{"formula": "Ti₃NbGe₂", "sg": "Pmm2, orthorhombic", "xc": "PET-MAD, harmonic, on a structure that the potential relaxed and DFT didn't", "upper edge divided by lower edge of the lowest-frequency gap in the phonon spectrum computed with a machine-learning force field (1 without a gap)": 1, "zero-point vibrational energy (ZPVE) from a machine-learning interatomic potential [meV per atom]": 37.9, "MLIP vibrational entropy S_vib at 298 K [J/(mol K)]": 168.0}
{"formula": "Sc3C4", "sg": "P4/m", "xc": "a learned potential, harmonic, on a structure that the potential relaxed and DFT didn't", "upper edge divided by lower edge of the lowest-frequency gap in the phonon spectrum computed with a machine-learning force field (1 without a gap)": 1.03, "zero-point vibrational energy (ZPVE) from a machine-learning interatomic potential [meV per atom]": 82.5, "MLIP vibrational entropy S_vib at 298 K [J/(mol K)]": 112.0}
{"formula": "Ca₁₂Se₃F₂₀", "sg": "C2, monoclinic", "xc": "a learned potential, harmonic, on a structure that the potential relaxed and DFT didn't", "upper edge divided by lower edge of the lowest-frequency gap in the phonon spectrum computed with a machine-learning force field (1 without a gap)": 1, "zero-point vibrational energy (ZPVE) from a machine-learning interatomic potential [meV per atom]": 45.1, "MLIP vibrational entropy S_vib at 298 K [J/(mol K)]": 864}
{"formula": "Ba₂₄MnZr₅O₃₆", "sg": "P3̄, trigonal", "xc": "a learned potential, harmonic, on a structure that the potential relaxed and DFT didn't", "upper edge divided by lower edge of the lowest-frequency gap in the phonon spectrum computed with a machine-learning force field (1 without a gap)": 1.03, "zero-point vibrational energy (ZPVE) from a machine-learning interatomic potential [meV per atom]": 44.8, "MLIP vibrational entropy S_vib at 298 K [J/(mol K)]": 1861}
{"formula": "Na2MgMnF6", "sg": "P21/m", "xc": "a learned potential, harmonic, on a structure that the potential relaxed and DFT didn't", "upper edge divided by lower edge of the lowest-frequency gap in the phonon spectrum computed with a machine-learning force field (1 without a gap)": 1, "zero-point vibrational energy (ZPVE) from a machine-learning interatomic potential [meV per atom]": 47.9, "MLIP vibrational entropy S_vib at 298 K [J/(mol K)]": 247}
{"formula": "Sn₃VO₅", "sg": "P2₁/c, monoclinic", "xc": "PET-OMat, harmonic, on a structure that the potential relaxed and DFT didn't", "upper edge divided by lower edge of the lowest-frequency gap in the phonon spectrum computed with a machine-learning force field (1 without a gap)": 1, "zero-point vibrational energy (ZPVE) from a machine-learning interatomic potential [meV per atom]": 58.7, "MLIP vibrational entropy S_vib at 298 K [J/(mol K)]": 212.4}
{"formula": "Cu₅GaO₄", "sg": "P3̄m1, trigonal", "xc": "PET-MAD, harmonic, on a structure that the potential relaxed and DFT didn't", "upper edge divided by lower edge of the lowest-frequency gap in the phonon spectrum computed with a machine-learning force field (1 without a gap)": 1.04, "zero-point vibrational energy (ZPVE) from a machine-learning interatomic potential [meV per atom]": 55.6, "MLIP vibrational entropy S_vib at 298 K [J/(mol K)]": 270}
{"formula": "Ni₃Ga₂Ge", "sg": "P6̄m2, hexagonal", "xc": "PET-MAD, harmonic, on a structure that the potential relaxed and DFT didn't", "upper edge divided by lower edge of the lowest-frequency gap in the phonon spectrum computed with a machine-learning force field (1 without a gap)": 1, "zero-point vibrational energy (ZPVE) from a machine-learning interatomic potential [meV per atom]": 32.2, "MLIP vibrational entropy S_vib at 298 K [J/(mol K)]": 194.4}
{"formula": "Ag₂Be₂SnS₅", "sg": "Pc, monoclinic", "xc": "PET-MAD, harmonic, on a structure that the potential relaxed and DFT didn't", "upper edge divided by lower edge of the lowest-frequency gap in the phonon spectrum computed with a machine-learning force field (1 without a gap)": 1.11, "zero-point vibrational energy (ZPVE) from a machine-learning interatomic potential [meV per atom]": 46.1, "MLIP vibrational entropy S_vib at 298 K [J/(mol K)]": 296}
{"formula": "BiAl3Te6", "sg": "P-31c", "xc": "PET-MAD, harmonic, on a structure that the potential relaxed and DFT didn't", "upper edge divided by lower edge of the lowest-frequency gap in the phonon spectrum computed with a machine-learning force field (1 without a gap)": 1.72, "zero-point vibrational energy (ZPVE) from a machine-learning interatomic potential [meV per atom]": 27.3, "MLIP vibrational entropy S_vib at 298 K [J/(mol K)]": 420}
{"formula": "LiGaSe2", "sg": "Pna21", "xc": "a learned potential, harmonic, on a structure that the potential relaxed and DFT didn't", "upper edge divided by lower edge of the lowest-frequency gap in the phonon spectrum computed with a machine-learning force field (1 without a gap)": 1.22, "zero-point vibrational energy (ZPVE) from a machine-learning interatomic potential [meV per atom]": 38.1, "MLIP vibrational entropy S_vib at 298 K [J/(mol K)]": 126.4}
{"formula": "antiperovskite La₃SnN", "case": "at: M", "xc": "a learned potential, harmonic, on a structure that the potential relaxed and DFT didn't", "upper edge divided by lower edge of the lowest-frequency gap in the phonon spectrum computed with a machine-learning force field (1 without a gap)": 1.52, "zero-point vibrational energy (ZPVE) from a machine-learning interatomic potential [meV per atom]": 26.1, "MLIP vibrational entropy S_vib at 298 K [J/(mol K)]": 202.5, "lowest phonon frequency at the M point from a machine-learning potential (negative if imaginary) [cm^-1]": 19}
{"formula": "ditantalum nitride (Ta2N)", "sg": "P3̄1m, trigonal", "xc": "a learned potential, harmonic, on a structure that the potential relaxed and DFT didn't", "upper edge divided by lower edge of the lowest-frequency gap in the phonon spectrum computed with a machine-learning force field (1 without a gap)": 2.26, "zero-point vibrational energy (ZPVE) from a machine-learning interatomic potential [meV per atom]": 55.9, "MLIP vibrational entropy S_vib at 298 K [J/(mol K)]": 74.7, "measured": "Ta2N (hexagonal): standard entropy = 74.5 J/(mol K) (298 K)"}
{"formula": "β-silver molybdate (Ag2MoO4)", "xc": "a learned potential, harmonic, on a structure that the potential relaxed and DFT didn't", "upper edge divided by lower edge of the lowest-frequency gap in the phonon spectrum computed with a machine-learning force field (1 without a gap)": 1.42, "zero-point vibrational energy (ZPVE) from a machine-learning interatomic potential [meV per atom]": 54.0, "MLIP vibrational entropy S_vib at 298 K [J/(mol K)]": 217.0, "measured": "standard entropy = 219.9 J/(mol K) (298.15 K, low-temperature calorimetry)"}
{"formula": "ScSnSbS₅", "sg": "P2₁/m, monoclinic", "xc": "PET-MAD, harmonic, on a structure that the potential relaxed and DFT didn't", "upper edge divided by lower edge of the lowest-frequency gap in the phonon spectrum computed with a machine-learning force field (1 without a gap)": 1, "zero-point vibrational energy (ZPVE) from a machine-learning interatomic potential [meV per atom]": 37.2, "MLIP vibrational entropy S_vib at 298 K [J/(mol K)]": 248.8}
{"formula": "La₃Y₂Si₅", "sg": "C2/m, monoclinic", "xc": "PET-OMat, harmonic, on a structure that the potential relaxed and DFT didn't", "upper edge divided by lower edge of the lowest-frequency gap in the phonon spectrum computed with a machine-learning force field (1 without a gap)": 1.12, "zero-point vibrational energy (ZPVE) from a machine-learning interatomic potential [meV per atom]": 33.1, "MLIP vibrational entropy S_vib at 298 K [J/(mol K)]": 323}
{"formula": "Hf₂(CN₂)N₂", "sg": "P3̄m1, trigonal", "xc": "a learned potential, harmonic, on a structure that the potential relaxed and DFT didn't", "upper edge divided by lower edge of the lowest-frequency gap in the phonon spectrum computed with a machine-learning force field (1 without a gap)": 1.3, "zero-point vibrational energy (ZPVE) from a machine-learning interatomic potential [meV per atom]": 92.5, "MLIP vibrational entropy S_vib at 298 K [J/(mol K)]": 128.1}
{"formula": "YCoMnO₅", "sg": "C2/c, monoclinic", "xc": "PET-OMat, harmonic, on a structure that the potential relaxed and DFT didn't", "upper edge divided by lower edge of the lowest-frequency gap in the phonon spectrum computed with a machine-learning force field (1 without a gap)": 1.03, "zero-point vibrational energy (ZPVE) from a machine-learning interatomic potential [meV per atom]": 72.4, "MLIP vibrational entropy S_vib at 298 K [J/(mol K)]": 130.4}
{"formula": "Zn₂InCrS₅", "sg": "P3m1, trigonal", "xc": "PET-OMat, harmonic, on a structure that the potential relaxed and DFT didn't", "upper edge divided by lower edge of the lowest-frequency gap in the phonon spectrum computed with a machine-learning force field (1 without a gap)": 1, "zero-point vibrational energy (ZPVE) from a machine-learning interatomic potential [meV per atom]": 38.3, "MLIP vibrational entropy S_vib at 298 K [J/(mol K)]": 267.3}
{"formula": "double perovskite barium manganese tungstate (Ba2MnWO6)", "xc": "a learned potential, harmonic, on a structure that the potential relaxed and DFT didn't", "upper edge divided by lower edge of the lowest-frequency gap in the phonon spectrum computed with a machine-learning force field (1 without a gap)": 1.03, "zero-point vibrational energy (ZPVE) from a machine-learning interatomic potential [meV per atom]": 56.1, "MLIP vibrational entropy S_vib at 298 K [J/(mol K)]": 241}
{"formula": "CaIr5Si3", "sg": "Pnma", "xc": "PET-MAD, harmonic, on a structure that the potential relaxed and DFT didn't", "upper edge divided by lower edge of the lowest-frequency gap in the phonon spectrum computed with a machine-learning force field (1 without a gap)": 1.38, "zero-point vibrational energy (ZPVE) from a machine-learning interatomic potential [meV per atom]": 40.0, "MLIP vibrational entropy S_vib at 298 K [J/(mol K)]": 265.5}
{"formula": "Na3Mg6AlP6O24", "sg": "R-3c", "case": "element: Mg", "xc": "a learned potential, harmonic, on a structure that the potential relaxed and DFT didn't", "upper edge divided by lower edge of the lowest-frequency gap in the phonon spectrum computed with a machine-learning force field (1 without a gap)": 1.38, "zero-point vibrational energy (ZPVE) from a machine-learning interatomic potential [meV per atom]": 92.1, "MLIP vibrational entropy S_vib at 298 K [J/(mol K)]": 572, "Mg-projected average phonon frequency ⟨ω⟩ (ML potential) [cm^-1]": 291, "MLIP-predicted per-axis RMS thermal displacement of Mg atoms at 298 K [Å]": 0.097}
{"formula": "SrTa₄O₁₁", "sg": "P6₃22, hexagonal", "xc": "a learned potential, harmonic, on a structure that the potential relaxed and DFT didn't", "upper edge divided by lower edge of the lowest-frequency gap in the phonon spectrum computed with a machine-learning force field (1 without a gap)": 1.07, "zero-point vibrational energy (ZPVE) from a machine-learning interatomic potential [meV per atom]": 70.0, "MLIP vibrational entropy S_vib at 298 K [J/(mol K)]": 312}
{"formula": "LaPd₂VO₆", "sg": "P1̄, triclinic", "xc": "PET-MAD, harmonic, on a structure that the potential relaxed and DFT didn't", "upper edge divided by lower edge of the lowest-frequency gap in the phonon spectrum computed with a machine-learning force field (1 without a gap)": 1.06, "zero-point vibrational energy (ZPVE) from a machine-learning interatomic potential [meV per atom]": 64.1, "MLIP vibrational entropy S_vib at 298 K [J/(mol K)]": 219}